First-principles data

rhombohedral Ta₂CSe₂ (R-3m) by vdW-DF3-opt2 -> density of states N(E) averaged over approximately EF ± 0.2 eV 0.190 states/eV per atom
monoclinic CuGaOS (P2₁/c), missing O atom, in the growth limit that most favours this defect by r2SCAN with HSE06 band edges -> defect formation enthalpy with the Fermi energy at midgap 2.00 eV
hexagonal NbMn₂ (P6₃/mmc) by BLYP -> a 4.873 Å, lattice parameter c 8.030 Å [measured: a = 4.891, c = 7.969 Å (MgZn2 type (C14))]
triclinic PdInF₆ (P-1), absolute temperature 300 K by r²SCAN -> phonon thermal conductivity in the a direction inside one 100 nm grain 3.5 W m⁻¹ K⁻¹, lattice thermal conductivity along the b axis within a single 100 nm grain 4.4 W m⁻¹ K⁻¹, κL ∥ c (within one 100 nm grain) 5.2 W m⁻¹ K⁻¹
tetragonal Fr₃CoBr₅ (I4/mcm) by r2SCAN+U+rVV10 -> effective mass of holes in the a–b plane 2.4 mₑ, hole effective mass along [001] 17 mₑ
cubic BaNi₃As₃ (Pm-3n) by r²SCAN -> R(450 nm) 49 %, R(550 nm) 65 %, R(633 nm) 70 %, R(650 nm) 72 %
triclinic NiBe₁₆Si₁₆As₃₂ (P1) by HSE06 -> calculated energy band gap 1.28 eV
tetragonal Pt₃CuBe₂ (P4/mmm) by r²SCAN -> mean Bader charge on platinum atoms -1.21 e, mean Bader charge on copper atoms 0.36 e, mean Bader charge on beryllium atoms 1.64 e
trigonal Ta₃WCo₈ (P3m1), Nb-on-Ta substitution (next to 12 Co, 1 Ta and 3 W), 1 of 9 replaced by HSE06 -> density of states N(E) averaged over approximately EF ± 0.4 eV 0.700 states/eV per atom
tetragonal ordered Hf₀.₅Ti₀.₅O₂ (I4₁/a) by r²SCAN -> me* in the ab plane 2.0 mₑ
monoclinic AgBiO₂ (P2₁/m) by r2SCAN+rVV10 and r2SCAN -> average ħω_LO 40 meV
Cs3SrCd2F9 (P-3m1) by r²SCAN -> dNN(Cd–F) 2.22 Å, dNN(Sr–F) 2.38 Å, dNN(Cs–F) 3.19 Å
NaMgBiI6 (P312) by PBEsol -> bulk modulus B 15 GPa
KMnInF6 (P-31c) by r2SCAN+SOC -> spin magnetization 0.38 T
hexagonal Mn₄CoIr₃ (P6₃/mmc) by r²SCAN -> bulk modulus B 181 GPa
Sr2Mg(BO3)2 (C2/m) by r²SCAN -> cell volume per atom 11.3 A^3/atom [measured: volume 11.35 Å³/atom (113 K, diffraction)]
orthorhombic Pr₂HfS₅ (Pnma) by r²SCAN -> average volume of praseodymium atoms by Bader partitioning 18.8 Å3, average volume of hafnium atoms by Bader partitioning 12.4 Å3, average volume of sulfur atoms by Bader partitioning 24.8 Å3
tetragonal Pd₅SnAs(100) surface (P4/mmm), outermost layer half a plane of Pd₂Sn, subsurface Pd₃As by r²SCAN -> electron work function 4.34 eV
Hf2Nb2WC5 (R3m), +1.6% biaxial strain in the (0001) plane, other dimensions held by HSE06 -> density of states N(E) averaged over approximately EF ± 0.2 eV 0.201 states/eV per atom, E_strain 13.16 meV/atom, mean in-plane stress (negative in compression) 11.22 GPa
monoclinic Ti₂Pd₃Au₆ (C2/m) by r²SCAN -> σ_abs/V for a small spherical nanoparticle in water at λ = 400–700 nm 8.7 μm²/μm³, σ_abs/V for a small spherical nanoparticle in water at λ = 700–1350 nm 4.4 μm²/μm³
monoclinic SiSeS (P2₁/c), holes by HSE06+SOC -> maximum power factor divided by relaxation time at room temperature 21 ×10¹⁰ W/(m K² s), maximum power factor divided by relaxation time at 600 K 26 ×10¹⁰ W/(m K² s), maximum power factor divided by relaxation time at 900 K 27 ×10¹⁰ W/(m K² s)
C6H18Cl4P2Si (P21/c), at 0.5 GPa by HSE06+D3 -> maximum distance from H to its first-shell neighbors 1.091 Å, (V − V0)/V0 -3.687 %
a-ZrO₂ with a Ti₃Sb overlayer by r2SCAN with HSE06 band edges (remark: a learned potential made the glass; doubtful) -> p-type SBH 4.15 eV
triclinic Fe₂HfSnO₆ (P1) by r2SCAN+U shifted to the HSE06 gap -> long-wavelength refractive index 2.05, high-frequency dielectric constant 4.21, refractive index at a wavelength of 589 nm 2.10, long-wavelength Δn 0.036, refractive-index anisotropy at 589 nm 0.041, direct absorption edge (α = 1 μm⁻¹) 3.35 eV
tetragonal Ta₂Pt₉Zn (P4/mmm) by r²SCAN -> partial DOS of Ta 5d states at EF per eV and Ta atom 0.14, partial DOS of Pt 5d states at EF per eV and Pt atom 0.057, partial DOS of Zn 3d states at EF per eV and Zn atom 0.00
V2CGe (P63/mmc) by vdW-DF3-opt1 -> density of states N(E) averaged over approximately EF ± 0.4 eV 0.659 states/eV per atom
Ca3Ga9Ge2 (Immm) by r²SCAN -> σ_abs/V for a small spherical nanoparticle in water at λ = 400–700 nm 11 μm²/μm³, σ_abs/V for a small spherical nanoparticle in water at λ = 700–1350 nm 3.6 μm²/μm³
tetragonal TaFePd₆ (P4/mmm) by r²SCAN -> magnetic moment per atom 0.00 μ_B/atom
rhombohedral In₄Al₃P₃As₄ (R3m), pressurized to 4.5 GPa by revPBE0 -> calculated energy band gap 2.45 eV
orthorhombic Mg₃Pd₂As₂ (Pbcm) by r²SCAN -> dNN(Pd–As) 2.50 Å, dNN(Mg–As) 2.72 Å
HfPdPt (I4mm) by r²SCAN -> calculated band gap with SOC 0.00 eV
NaTi2(AsO4)3 (R-3c) by HSE06 -> high-frequency dielectric constant 3.36, refraction index 1.83, birefringence 0.031, below-gap reflectance 0.086, electronic polarizability volume 26.6 Å³ per formula unit